According to r²SCAN+rVV10, FeNbS5 [P2_1/m, #11] (at T = 600 K) (remark: metallic, and in good metals electrons carry most of the heat; the lattice part leaves out scattering by electrons, so may be too high) has a lattice thermal conductivity along the a axis within a single 100 nm grain of 0.78 W/mK, a κL along b in a single 100 nm grain of 4.4 W/mK and a lattice thermal conductivity along the c axis within a single 100 nm grain of 0.85 W/mK.
According to HSE, NdP3O9 [C222_1, #20] (remark: 4f levels left out) has a computed electronic band gap of 7.54 eV.
At the MACE-MPA-0 (machine-learned potential) level, ordered K1.5Rb0.5InSb [Pm, #6] shows a bulk modulus B of 13 GPa.
According to r²SCAN+rVV10, Tl4NpSe4 [C2/m, #12] has a total magnetic moment per atom of 0.33 μB/atom.
According to r²SCAN, Rb2Pb2(CO3)3 [I2_13, #199] has a formation energy from the elements of -1.65 eV atom⁻¹.
At the TASK level, SiS2 [I4/mcm, #140] shows a direction-averaged hole mass mh (harmonic mean) of 2.105 m0.
At the evGW0@r²SCAN level, Sr2CuO2I [R-3m, #166] (under biaxial strain of -0.8% in the (0001) plane) shows a computed direct band gap of 4.120 eV.
According to GGA-PBEsol, Au3In [Pmmn, #59] has an electrical resistivity of a square nanowire 8 nm wide at 300 K of 18.0 μΩ-cm.
According to r²SCAN, LaPdGeSi [Cmcm, #63] has an intraband plasma frequency of 4.33 eV, an RMS Fermi velocity of 6.22 ×10⁵ m/s, a product of resistivity and mean free path of 17.5 ×10⁻¹⁶ Ω m², a minimum plasma energy ħω_p of 3.26 eV, a plasma frequency along the direction where it is highest of 4.89 eV and a ρλ product along the best axis of 14.7 ×10⁻¹⁶ Ω m².
At the r²SCAN level, LaRh3Sn2 [P6mm, #183] shows an interband part of Im ε(ω) at a photon energy of 0.5 eV of 22, an interband part of Im ε(ω) at a photon energy of 0.75 eV of 17, an interband part of Im ε(ω) at a photon energy of 1 eV of 28, an interband part of Im ε(ω) at a photon energy of 1.25 eV of 31, an interband part of Im ε(ω) at a photon energy of 1.5 eV of 23 and an interband part of Im ε(ω) at a photon energy of 2 eV of 14.
At the r²SCAN level, RbMoO3(IO3) [Pna2_1, #33] shows a formation energy relative to the convex hull of 0.0 meV/atom, a cohesive energy of 4.24 eV atom⁻¹, a crystallographic density Dx of 4.55 g/cm³ and a heat of formation with spin-orbit effects included of -1.489 eV atom⁻¹.
At the r²SCAN+rVV10 level, BaLa2Sb2 [P4/mbm, #127] shows a density of states at the Fermi level with spin-orbit coupling of 0.76 per eV per atom.
According to r²SCAN, ErAgW2O8 [C2/m, #12] has an average vibrational frequency of the silver atoms of 72 cm-1, an average vibrational frequency of the erbium atoms of 130 cm-1, an average vibrational frequency of the tungsten atoms of 199 cm-1 and an average vibrational frequency of the oxygen atoms of 466 cm-1.
At the SevenNet-0 (machine-learned potential) level, the (0001) surface plane of TaIr3 [R-3m, #166] (4.5-Å-thick slab) shows a surface energy per unit area of 1.61 J/m².
At the r²SCAN level, 4H-Ag shows a linear thermal expansion coefficient αa at 300 K of 20.0 ×10⁻⁶ K⁻¹, a thermal expansion coefficient along the b axis at 300 K of 20.0 ×10⁻⁶ K⁻¹ and a linear thermal expansion coefficient along the c axis at 300 K of 21.0 ×10⁻⁶ K⁻¹. In the lab, Ag (Fm-3m) shows a linear thermal expansion coefficient of 19 10⁻⁶/K (at STP) and a linear thermal expansion coefficient of 19.2 10⁻⁶/K (293 K, selected literature value).
According to r²SCAN, SbTaO4 [Cmc2_1, #36] has a softest optical mode frequency at q = 0 (negative if unstable) of 58.29 cm-1, an average high-frequency dielectric constant of 5.115 and a n∞ (orientational average) of 2.262. In the lab, SbTaO4 (stibiotantalite, Pna21) shows a refractive index of 2.46 (single crystal, at 589 nm, greatest principal value).